## a-S-Ge-Te-As (30 at.% Ge, 28 at.% Te and 7 at.% As, balance S)
r²SCAN+rVV10 results
remark: a learned potential made the glass
density: 4.104 g/cm³
Young's modulus: 19.320 GPa
mean coordination: 2.670
mean bond length: 2.427 Å
formation energy: -0.110 eV/atom

## Ca3 In1 O1 (P6_3/mmc, #194)
HISS results
calculated band gap: 0.00 eV

## NaAg2SbS4 (I-42m)
r2SCAN results
r2SCAN gap without the coupling: 1.11 eV

## Al1 Co2 Hf2 (Immm, #71)
r2SCAN results
plasma frequency: 3.63 eV
rms Fermi velocity: 4.11 ×10⁵ m/s
resistivity times mean free path: 17.3 ×10⁻¹⁶ Ω m²
lowest plasma frequency: 2.56 eV
highest plasma frequency: 4.86 eV
resistivity times mean free path along best axis: 10.2 ×10⁻¹⁶ Ω m²

## Au4 Ba8 Ca1 (C2/m, #12)
r2SCAN results
remark: metallic, and in good metals electrons carry most of the heat
bulk over shear modulus: 2.21
longitudinal sound speed: 2.13 km/s
transverse sound speed: 1.13 km/s
mean sound speed: 1.27 km/s
Debye temperature: 103 K
minimum lattice thermal conductivity: 0.18 W/(m K)

## Mg3 Y4 Zn1 (P4/mmm, #123)
r2SCAN results
bulk modulus: 48 GPa

## MnZn3 (P63/mmc)
r2SCAN results
states at the Fermi level: 0.39 per eV per atom

## hexagonal close-packed Ru, +0.8% biaxial strain in the (0001) plane
MS-PBEl results
calculated band gap: 0.00 eV
observed: unstrained Ru (P63/mmc): band gap 0 eV (a metal, no gap)

## CuGaSe2 (110)/Si (110) heterojunction
r²SCAN+rVV10 with dielectric-dependent hybrid r²SCAN band edges results
valence offset (film less substrate): -0.31 eV

## C2 Hf1 N4 (Pbcn, #60)
DD-RSH-CAM with spin-orbit coupling results
calculated band gap: 5.26 eV

## Rb4CdNp3O12 (Im-3m)
HSE06 results
calculated band gap: 3.39 eV

## Al1 Fe3 Ti2 (P4/mmm, #123)
rMS-RPBEl results
density of states within about 0.2 eV of the Fermi level: 0.709 states/eV per atom

## Cu1 Hf1 Nb1 (P4/nmm, #129)
mBEEF results
density of states within about 0.2 eV of the Fermi level: 0.789 states/eV per atom

## K4Mg2PbSn (Amm2)
r²SCAN + SOC results
valence spin splitting: 9 meV
valence spin splitting coefficient α: 0.24 eV Å
conduction spin splitting: 0.00 meV
conduction spin splitting coefficient α: 0.32 eV Å

## Rb2Ni(H2P2O7)2·2H2O (P-1), at 300 K
r²SCAN+U results
frequency below which heat is carried (50%): 39 cm-1

## B1 HoN
r²SCAN shifted to the HSE06 gap results
direct absorption at 589 nm: 20 per μm
efficiency of an ideal solar cell 0.5 μm thick by direct absorption: 18.9 %

## Cd2 Hg1 S4 Zn1 (Cm, #8)
PBEsol results
calculated smallest direct gap: 0.670 eV

## Cu1 In5 S4 Se4 (P-42m, #111)
r²SCAN+rVV10 results
volume: 25.8 Å³ per atom

## Ir1 Mg1 Ni2 O6 (R3, #146)
r²SCAN+U results
nearest neighbours (Ir–O): 1.92 Å
nearest neighbours (Ni–O): 2.00 Å
nearest neighbours (Mg–O): 2.01 Å

## Ba1 La1 Ni1 Te3 (Cmcm, #63)
r²SCAN+rVV10 results
nearest neighbours (Ni–Te): 2.63 Å
nearest neighbours (La–Te): 3.13 Å
nearest neighbours (Ba–Te): 3.49 Å

## Ca10 F2 O24 P5 V1 (Pm, #6)
r2SCAN results
calculated least direct gap: 4.31 eV

## LaNiRhGe2 (P4/nmm)
r2SCAN results
interband ε2 (0.5 eV): 50
interband ε2 (0.75 eV): 54
interband ε2 (1 eV): 35
interband ε2 (1.25 eV): 26
interband ε2 (1.5 eV): 18
interband ε2 (2 eV): 18

## Co2FeSi (Fm-3m)
r2SCAN results
mean phonon frequency (Co): 233 cm-1
mean phonon frequency (Fe): 243 cm-1
mean phonon frequency (Si): 315 cm-1

## As1 Ge1 P1 Zn1 (I2_12_12_1, #24), temperature: 600, bands: hse06, doping: 20
r²SCAN's bands fitted to HSE06's (with spin-orbit coupling) results
band gap of the bands used, in HSE06 with spin-orbit coupling, negative for an overlap: 1.59 eV

## C1 Ga1 Nb1 Ti1 (P-6m2, #187), niobium-site tantalum, 1 in 8
r2SCAN results
density of states within about 0.4 eV of the Fermi level: 0.312 states/eV per atom

## Ba2Ag2Al3 (C2/m)
r2SCAN results
field gradient Vzz (Ba): -7.15 ×10²¹ V/m²
field gradient's asymmetry (Ba): 0.21
quadrupole coupling size (Ba): 40.8 MHz
highest NQR line (Ba): 20.5 MHz
field gradient Vzz (Ag): 12.5 ×10²¹ V/m²
field gradient's asymmetry (Ag): 0.68

## Ca2 Fe1 O6 Te1 (P-1, #2)
r²SCAN+U results
field gradient Vzz (Ca): -2.83 ×10²¹ V/m²
field gradient's asymmetry (Ca): 0.58
quadrupole coupling size (Ca): 2.79 MHz
highest NQR line (Ca): 0.577 MHz
field gradient Vzz (Fe): 15.1 ×10²¹ V/m²
field gradient's asymmetry (Fe): 0.10

## Ca1 O8 P2 Zn2 (P-1, #2), conduction electrons
r²SCAN + SOC results
highest power factor over relaxation time (300 K): 3.0 ×10¹⁰ W/(m K² s)
highest power factor over relaxation time (600 K): 8.2 ×10¹⁰ W/(m K² s)
highest power factor over relaxation time (900 K): 15 ×10¹⁰ W/(m K² s)

## Ba2 S3 Se1 Zr1 (Immm, #71)
r²SCAN+rVV10 results
field gradient Vzz (Ba): -6.27 ×10²¹ V/m²
field gradient's asymmetry (Ba): 0.04
quadrupole coupling size (Ba): 35.8 MHz
highest NQR line (Ba): 17.9 MHz
field gradient Vzz (Zr): 3.66 ×10²¹ V/m²
field gradient's asymmetry (Zr): 0.23

## chalcopyrite CuInS2
HSE06 + SOC results
undoped Seebeck coefficient (900 K): -410 μV/K

## Ga1 O4 V1 (C2/m, #12)
HSE06 results
calculated smallest direct gap: 3.839 eV

## Bi2NiRhO8 (P2/m)
r²SCAN+U results
resistivity times mean free path along worst axis: 529 ×10⁻¹⁶ Ω m²